Simulation summary

an estimate of Ce³⁺'s light (r2SCAN+U ΔSCF and a learned potential's force constants, scaled to measurement) gives NaBa3TaO6 (R-3c, #167) an est. Ce(III) 5d-to-4f transition energy in emission of 2.72 eV.

an estimate of Ce³⁺'s light (PBEsol ΔSCF and a learned potential's force constants, scaled to measurement) predicts that Ca2Lu3GaSi2O12 (I41/acd, #142) has an est. Ce(III) 5d-to-4f transition energy in emission of 2.56 eV.